First-principles data

compound  symmetry  case  experiment  method  result
Fe(SO4)2  No. 12  -  -  r2SCAN+U+rVV10  energy above hull (E_hull) 86 meV per atom; density of states at the Fermi level 0.15 per eV per atom; band-structure Sommerfeld coefficient γ_band 3.8 mJ/(mol K²); crystallographic density D_x 3.13 g cm⁻³
YScCu  No. 62  -  -  DFT-r2SCAN  energy above hull (E_hull) 0.0 meV per atom; atomization energy per atom 4.20 eV/atom; density of states at the Fermi level 0.66 per eV per atom; band-structure Sommerfeld coefficient γ_band 4.68 mJ/(mol K²); crystallographic density D_x 4.91 g cm⁻³
Mn3Pd12In  No. 123  -  -  DFT-r2SCAN  energy above hull (E_hull) 12 meV per atom; atomization energy per atom 4.22 eV/atom; density of states at the Fermi level 0.83 per eV per atom; band-structure Sommerfeld coefficient γ_band 31.4 mJ/(mol K²); crystallographic density D_x 10.68 g cm⁻³
Ca8PtZn2  No. 8  -  -  DFT-r2SCAN  energy above hull (E_hull) 74 meV per atom; atomization energy per atom 2.55 eV/atom; density of states at the Fermi level 0.76 per eV per atom; band-structure Sommerfeld coefficient γ_band 19.7 mJ/(mol K²); crystallographic density D_x 2.97 g cm⁻³; ΔH_f (incl. SOC) -0.247 eV/atom
BaRh2Ge2  I4/mmm  (101) surface, 3.9 Å film  -  PBEsol+DMFT  electronic specific heat coefficient C_el/T 13.180 mJ/(mol K²)
Ni (nickel)  -  u: 7.7, double counting: fixed, bands: pbesol, kelvin: 600  Ni (Fm-3m): band gap = 0 eV (a metal, no gap), Sommerfeld coefficient = 7.3 mJ/(mol K²) (calorimetry)  PBEsol+DMFT at 600 K with U = 7.7 eV and a fixed double counting, paramagnetic  calculated paramagnetic-phase band gap from dynamical mean-field theory 0.0 eV; DMFT mass enhancement 1/Z 2.05; γ per formula unit (DMFT) 20.3 mJ/(mol K²); maximum single-axis long-lived local moment of the paramagnetic phase from DMFT 0.30 μ_B; largest equal-time local moment ⟨m_z²⟩^(1/2) from dynamical mean-field theory (DMFT) 1.04 μ_B
SrHfF6  No. 14  -  -  DFT-r2SCAN  50 K vibrational entropy 28.0 J/(mol K); 100 K vibrational entropy 77.6 J/(mol K); 200 K vibrational entropy 161.6 J/(mol K); 298 K vibrational entropy 225.6 J/(mol K); 600 K vibrational entropy 353.6 J/(mol K); 1000 K vibrational entropy 452.8 J/(mol K)
Mg3Zr2TaN6  C2/m  -  -  DFT-r2SCAN  energy above hull (E_hull) 50 meV per atom; atomization energy per atom 5.92 eV/atom; density of states at the Fermi level 0.17 per eV per atom; band-structure Sommerfeld coefficient γ_band 4.7 mJ/(mol K²); crystallographic density D_x 6.51 g cm⁻³; ΔH_f (incl. SOC) -1.482 eV/atom
CsNiOs2O8  No. 2  -  -  r2SCAN+U  energy above hull (E_hull) 107 meV per atom; density of states at the Fermi level 0.47 per eV per atom; band-structure Sommerfeld coefficient γ_band 13.4 mJ/(mol K²); crystallographic density D_x 5.56 g cm⁻³; ΔH_f (incl. SOC) -1.258 eV/atom
TaNb2Si6  C222  -  -  DFT-r2SCAN  energy above hull (E_hull) 0.0 meV per atom; atomization energy per atom 5.94 eV/atom; density of states at the Fermi level 0.33 per eV per atom; band-structure Sommerfeld coefficient γ_band 6.93 mJ/(mol K²); crystallographic density D_x 6.81 g cm⁻³; ΔH_f (incl. SOC) -0.510 eV/atom
CaNiSiN  No. 129  -  -  DFT-r2SCAN  energy above hull (E_hull) 4 meV per atom; atomization energy per atom 5.06 eV/atom; density of states at the Fermi level 0.23 per eV per atom; band-structure Sommerfeld coefficient γ_band 2.12 mJ/(mol K²); crystallographic density D_x 4.20 g cm⁻³
FePdPt4  No. 123  -  -  DFT-r2SCAN  energy above hull (E_hull) 64 meV per atom; atomization energy per atom 5.41 eV/atom; density of states at the Fermi level 1.06 per eV per atom; band-structure Sommerfeld coefficient γ_band 15.00 mJ/(mol K²); crystallographic density D_x 17.65 g cm⁻³; ΔH_f (incl. SOC) -0.155 eV/atom
Ti2CrCoPt2Al2  Pmmm  -  -  PBEsol+DMFT  electronic specific heat coefficient C_el/T 15.424 mJ/(mol K²)
SrCaSc2O5  No. 63  -  -  PET-MAD, harmonic, on a structure that the potential relaxed and DFT didn't  upper-to-lower edge frequency ratio of the lowest phonon band gap (machine-learning potential, 1 if no gap) 1; zero-point vibrational energy (ZPVE) from a machine-learning interatomic potential 59.8 meV per atom; MLIP vibrational entropy S_vib at 298 K 174.6 J/(mol K)
Zr2GeO6  C2/c  -  -  PET-MAD, harmonic, at constant volume, on a structure that the potential relaxed and DFT didn't  constant-volume heat capacity C_V at 298 K (MLIP, harmonic approximation) 163.8 J/(mol K)
BaMoF6  No. 2  -  -  r2SCAN+U  isochoric heat capacity C_V at T = 50 K 46.4 J/(mol K); isochoric heat capacity C_V at T = 100 K 97.6 J/(mol K); isochoric heat capacity C_V at T = 200 K 147.2 J/(mol K); isochoric heat capacity C_V at T = 298 K 169.6 J/(mol K); isochoric heat capacity C_V at T = 600 K 190.4 J/(mol K); isochoric heat capacity C_V at T = 1000 K 196.0 J/(mol K)